First-principles data

crystal  symmetry  system  functional  energy of Mn²⁺'s emission [eV]
Li₂CdCl₄  Imma, No. 74  -  a hybrid's calculation of manganese's light (HSE06 ΔSCF on r²SCAN+U's structure, scaled to measurement)  1.986
MgHfBr₆  P-31c, No. 163  -  a hybrid's calculation of manganese's light (HSE06 ΔSCF on r²SCAN+U's structure, scaled to measurement)  1.91
Ca₂Ta(PO₄)₃  Fddd, No. 70  ion: Mn2+  a hybrid's calculation of manganese's light (HSE06 ΔSCF on r²SCAN+U's structure, scaled to measurement)  2.23
LuZnBe(PO₄)F₄  Pmma, No. 51  -  a hybrid's calculation of manganese's light (HSE06 ΔSCF on r²SCAN+U's structure, scaled to measurement)  2.46